Computed values

La$_{2}$Pd$_{3}$Si$_{5}$ in Ibam, no. 72 by r²SCAN => unscreened Drude plasma energy 3.34 eV, unscreened plasma energy (minimum over polarisation directions) 2.44 eV, first (lowest) plasmon energy 15.23 eV, solar absorptance α$_{s}$ (opaque) 45 %, fraction of daylight transmitted by a 10-nm-thick film 26 %, width of the hyperbolic region 0.00 eV
monolayer phosphorene stacked on monolayer In2Se3-tet by r2SCAN+rVV10 => interlayer binding energy 15.02 meV Å⁻², d$_{int}$ 3.492 Å, interfacial dipole shift 0.054 eV
Sc8AuGa2 in C2/m by r²SCAN => ω$_{p}$ 1.20 eV, root mean square (RMS) electron velocity on the Fermi surface 1.38 ×10⁵ m/s, product of resistivity and mean free path 53.0 ×10⁻¹⁶ Ω m², ω$_{p}$,min 0.99 eV, largest principal value of ω$_{p}$ 1.48 eV, product of resistivity and electron mean free path along the most favourable axis 35.6 ×10⁻¹⁶ Ω m²
SiO$_{2}$ in P2$_{1}$/c, no. 14 by PET-OMAD-S (machine-learned potential) => volume 15.1 Å³/atom; vs experiment: SiO2 (P3221): volume 12.56 Å³/atom (diffraction)
CsRbPb$_{2}$STe$_{2}$ in Cm, no. 8 by HSE06 (remark: doubtful: it includes the strain energy of another functional's geometry) => ΔE$_{mix}$ vs. C2/m Cs$_{2}$Pb$_{2}$STe$_{2}$ and C2/m Rb$_{2}$Pb$_{2}$STe$_{2}$ 1.228 meV atom⁻¹
La$_{3}$Ni$_{2}$Ga$_{2}$ in Pbcm, no. 57 by r²SCAN => shear elastic modulus 27.3 GPa, elastic modulus 72.0 GPa, Poisson ratio 0.32, crystal density 7.14 g/cm3, bulk modulus 65.6 GPa, universal elastic anisotropy (A$_{U}$) 0.16
LaMoN3 in P21/m by r²SCAN => splitting of the top two valence bands 0.29 eV
NiInSn in F-43m, no. 216 by r²SCAN => average QTAIM charge of Ni -0.57 e, average QTAIM charge of In 0.42 e, average QTAIM charge of Sn 0.16 e
Hf$_{2}$ZrS$_{4}$Te$_{2}$ in P3m1, no. 156, at 4 GPa by r2SCAN+D3(BJ) => relative volume change -8.945 %
CsZnBP2O8 in P-1 by r²SCAN => single-axis rms displacement u$_{rms}$ (Cs, 298 K) 0.164 Å, single-axis rms displacement u$_{rms}$ (Zn, 298 K) 0.105 Å, single-axis rms displacement u$_{rms}$ (B, 298 K) 0.096 Å, single-axis rms displacement u$_{rms}$ (P, 298 K) 0.093 Å, single-axis rms displacement u$_{rms}$ (O, 298 K) 0.120 Å
ZrRh3B in Pm-3m, holes by r2SCAN with spin–orbit coupling (remark: The undoped crystal's own electrons and holes change the coefficient by 10 μV/K or more up to 10²⁰ per cm³ at 300 K, up to 10²⁰ at 600 K and up to 10²¹ at 900 K, and the second set's often at heavier doping and lower temperature too. Those values, of which some even have their sign reversed, hang on the overlap, and on giving electrons and holes the same relaxation time. r2SCAN can close a real gap. HSE06 gives these bands no gap) => peak relaxation-time-normalized power factor at room temperature 22 ×10¹⁰ W/(m K² s), peak relaxation-time-normalized power factor at 600 K 51 ×10¹⁰ W/(m K² s), peak relaxation-time-normalized power factor at 900 K 66 ×10¹⁰ W/(m K² s)
Cu$_{2}$SeS in R3m, no. 160 by r2SCAN+rVV10 => enthalpy of formation -0.24 eV/atom
Be$_{5}$Au contact on Si(110) by r2SCAN with HSE06 band edges (remark: this method failed its lab check) => φ$_{Bn}$ 0.52 eV, φ$_{Bp}$ 0.60 eV
Zr$_{5}$SnGe$_{2}$ in I4/mcm, no. 140 by r²SCAN => optical reflectivity R at 450 nm 43 %, optical reflectivity R at 550 nm 46 %, optical reflectivity R at 633 nm 48 %, optical reflectivity R at 650 nm 49 %
KAcPtO$_{3}$ in C2/m, no. 12 by r2SCAN with spin–orbit coupling => spin-orbit-induced spin splitting in the valence band 0.00 meV, α (VB spin splitting) 0.00 eV Å, spin-splitting energy ΔE (CB) 0.00 meV, conduction-band spin-splitting coefficient α 0.00 eV Å
InAl5N5P in Cm, neutral P-on-N antisite (site 4 of 5), 36-atom cell by HSE06 => calculated largest energy gap near the Fermi level 0.785 eV, calculated HOMO-LUMO energy gap ΔE$_{HL}$ 0.785 eV
wurtzite-stannite Cu$_{2}$CdGeS$_{4}$ by r²SCAN => splitting of the top two valence bands 0.00 eV
CoRuAl$_{2}$ in P4/mmm, no. 123 by r²SCAN => elastic constant C$_{11}$ 364 GPa, elastic constant C$_{12}$ 91.7 GPa, elastic constant C$_{13}$ 104 GPa, elastic constant C$_{44}$ 143 GPa, elastic constant C$_{66}$ 118 GPa
CoOs$_{3}$ in Pmmm, no. 47 by r²SCAN => enthalpy of formation 0.47 eV/atom
Fe interstitial at the 4H-SiC(0001)/SiO$_{2}$ interface, 1.74×10¹⁴ per cm² by r²SCAN (remark: includes band bending; an idealized interface; this method failed its lab check) => dopant-induced potential step at the SiO$_{2}$/SiC interface (positive when SiO$_{2}$ bands rise relative to SiC) -0.47 eV
TaTi$_{2}$N$_{3}$ in R32, no. 155 by HSE06 => average DOS within approximately ±0.2 eV of the Fermi level 0.582 states/eV per atom
Pd$_{14}$AuZn in Amm2, no. 38 by r²SCAN => N(E$_{F}$) with SOC 1.16 per eV per atom
ScTaCoRu in P4mm by r2SCAN with spin–orbit coupling => anisotropy constant K -1.55 MJ/m³, MAE -0.60 meV per magnetic atom, spin-only magnetisation 0.21 T
orthorhombic PdGe(111) on a trigonal Ta$_{2}$C(0001) substrate by r2SCAN+rVV10 => ideal work of separation 4.17 J m-2, minimum interfacial distance 2.58 Å, contact potential difference (CPD) -0.314 eV
Sr3Cu2Sc2O5S2 in I4/mmm by r2SCAN+rVV10 => enthalpy of formation -2.70 eV/atom
Fe$_{2}$Rh$_{4}$Pt$_{3}$ in P-1, no. 2 by r²SCAN => resistivity–mean free path product along the worst axis 13.9 ×10⁻¹⁶ Ω m²
K$_{2}$ZrF$_{6}$ in Cmcm, no. 63 by r2SCAN shifted to the HSE06 gap => direct absorption onset at α = 1 μm⁻¹ 8.32 eV, calculated onset–gap separation (E$_{onset}$ − E$_{gap}$) 0.08 eV, direct absorption onset at α = 10 μm⁻¹ 8.89 eV, linear absorption coefficient (direct transitions, 589 nm) 0.00 per μm, limiting efficiency of a 0.5-micrometre-thick solar cell based on the direct absorption spectrum 0.0 %
Cu$_{2}$SbPS$_{8}$ in C2, no. 5 by r2SCAN+D3(BJ) => softest optical mode frequency at q = 0 (negative if unstable) 54.33 cm-1
BeCdSn$_{2}$P$_{4}$ in I-4, no. 82 by r²SCAN => net magnetic moment μ 0.00 Bohr magnetons per atom
BiAlTeO6 in P312, electrons by HSE06 with spin–orbit coupling => peak τ-scaled power factor σS²/τ at room temperature under the constraint abs(S) ≥ 100 μV K⁻¹ 4.5 ×10¹⁰ W/(m K² s)
BN in F-43m, no. 216, defect pair of a missing B atom and substitutional C on the N site (VB–CN) by HSE06 (remark: C_N–v_B can rearrange into a lower defect) => E$_{bind}$ (E$_{F}$ at midgap, positive if bound) 0.58 eV, E$_{bind}$ (neutral defects, positive if bound) 2.14 eV
amorphous P14Se86 by r2SCAN with HSE06's shift (remark: a learned potential made the glass) => refractive index at 1550 nm 2.770